First-principles data

We ran PW91 on ZrIrSi3 (I4mm) (remark: doubtful: it includes the strain energy of another functional's geometry) and found that its E_form is -0.50 eV/atom.
We ran PBE on NiSr2O2Cl2 (No. 139) and found that its E_form is -2.08 eV/atom.
We ran r2SCAN on TlHgCa3 (No. 107) and found that its E_form is -0.48 eV/atom.
We ran PBE on PdCaSr (No. 62) and found that its E_form is -0.51 eV/atom.
We ran PBEsol on ZrHfC2 (No. 123) and found that its E_form is -0.97 eV/atom.
When Ni3Co5B7 (No. 44) is calculated with r2SCAN, the E_form is -0.24 eV/atom.
When YNaCl4 (No. 2) is calculated with r2SCAN+rVV10, the E_form is -2.52 eV/atom.
We ran r2SCAN+D3(BJ) on ZnCdMgS3 (No. 156) (remark: doubtful: it includes the strain energy of another functional's geometry) and found that its E_form is -1.18 eV/atom.
We ran PBE on CsCl-type MoTa and found that its E_form is -0.19 eV/atom.
When NbTcO4 (Pc) is calculated with r2SCAN, the E_form is -2.31 eV/atom.
We ran r2SCAN on CsNaPd4As4 (Amm2) and found that its E_form is -0.51 eV/atom.
We ran r2SCAN on CrYLaN4 (No. 63) and found that its E_form is -1.30 eV/atom.
We ran HSE06 on SrTeO4 (strontium tellurate) (No. 13) and found that its E_form is -1.74 eV/atom.
When Tl3ScF6 (Fm-3m) is calculated with r2SCAN, the E_form is -2.82 eV/atom.
We ran r2SCAN on FeCuCa2O3S (No. 129) and found that its E_form is -2.11 eV/atom.
When Ba2PI (No. 166) is calculated with r2SCAN+rVV10, the E_form is -1.71 eV/atom.
We ran r2SCAN+rVV10 on In2Mg2Se5 (No. 1) and found that its E_form is -1.01 eV/atom.
When LiN (Immm) is calculated with r2SCAN+rVV10, the E_form is -0.38 eV/atom.
When Ti2N (P42/mnm) is measured, the formation enthalpy is -397.4 kJ/mol (handbook value quoted as experimental). We ran rSCAN on Ti2N (dititanium nitride) (No. 166) (remark: doubtful: it includes the strain energy of another functional's geometry) and found that its E_form is -1.40 eV/atom.
When Al2MnTh (No. 63) is calculated with r2SCAN, the E_form is -0.36 eV/atom.
When RbSnCl3 (rubidium tin trichloride) (No. 62) is calculated with r2SCAN+rVV10, the E_form is -1.69 eV/atom.
As measured, LaSi2 (I41/amd) has a formation enthalpy of -183 kJ/mol (298 K). When LaSi2 (P6/mmm) is calculated with PBEsol, the E_form is -0.70 eV/atom.
We ran PET-OMAD-S+D3(BJ) (machine-learned potential) on KSnAs (P63mc) and found that its E_form is -0.41 eV/atom.
When Mn(HF2)2 (I4/mcm) is calculated with r2SCAN+U+rVV10, the E_form is -2.19 eV/atom.
When MnCsN2 (No. 227) is calculated with r2SCAN, the E_form is -0.33 eV/atom.
We ran r2SCAN on ZrYS2 (No. 123) and found that its E_form is -1.87 eV/atom.
When NbSbO4 (No. 9) is calculated with r2SCAN+rVV10, the E_form is -2.34 eV/atom.
When Sr2MgWO6 (strontium magnesium tungstate) (No. 87) is calculated with r2SCAN, the E_form is -3.02 eV/atom.
When HfTiN2 (P-6m2) is calculated with PBEsol (remark: doubtful: it includes the strain energy of another functional's geometry), the E_form is -2.05 eV/atom.
When Cu2Ca3LiAs3 (No. 38) is calculated with r2SCAN, the E_form is -0.97 eV/atom.
When CaGeOTeS (No. 19) is calculated with HSE06+D3, the E_form is -1.45 eV/atom.
We ran PBEsol on NbGa3 (I4/mmm) and found that its E_form is -0.38 eV/atom.